Calculations on TlBa2BiAsF5 (P3m1) with HSE06 yield a calculated E$_g$^dir of 0.87 eV.
Calculations on MnGaGe (P4/nmm) (spins alternating (100) planes) with PBEsol yield a net spin moment of 0.00 μ_B/atom. In the lab, MnGaGe (P4/nmm) shows a saturation moment per atom of 0.5533 μB (4.2 K, saturation magnetization).